DFT results

formula; symmetry; case; method; remark; calculated band gap Eg [eV]; experiment
NaCaSiO3(OH); P21; -; DD-r2SCANH; -; 8.53; -
Ge5Sn; P3m1, trigonal; (11-20) facet, 4.1 Å thick hydrogen-passivated film; DFT (PBEsol); -; 1.67; -
FeAsS; P21/c; -; rev-vdW-DF2; -; 0.75; band gap 0.78 eV
YAgS2; I41md, tetragonal; -; r2SCAN+rVV10; -; 1.28; -
AgBr; Cmcm, orthorhombic; -; hybrid DFT (HSE06); -; 1.85; AgBr (Fm-3m): band gap 2.5 eV (powder, UV-vis diffuse reflectance)
Al2NP; R3m; -1.6% biaxial strain in the (0001) plane; HSEsol; doubtful: the step to a band edge, which was taken from another method's bands, may not hold here; 0.00; -
SrCaPt; F-43m; -; r2SCAN+rVV10; -; 0.00; -
Mg5Pd8Pt11; P4/mmm, tetragonal; -; DFT (r2SCAN); -; 0.00; -
NbTi3N4; Cmmm; on the lattice of HfTi3N4; DFT (r2SCAN); -; 0.00; -
CaMg2Sb2; P-3m1, trigonal; -; GW (G0W0 from LDA); -; 1.43; -
hexagonal InGaO3; P63/mmc, hexagonal; -; hybrid DFT (HSE06); -; 3.34; InGaO3 (β-Ga2O3 type, C2/m): band gap 3.3 eV (approximate)
CsSc2InSe4; R-3m, rhombohedral; -; hybrid DFT (HSE06); -; 1.21; -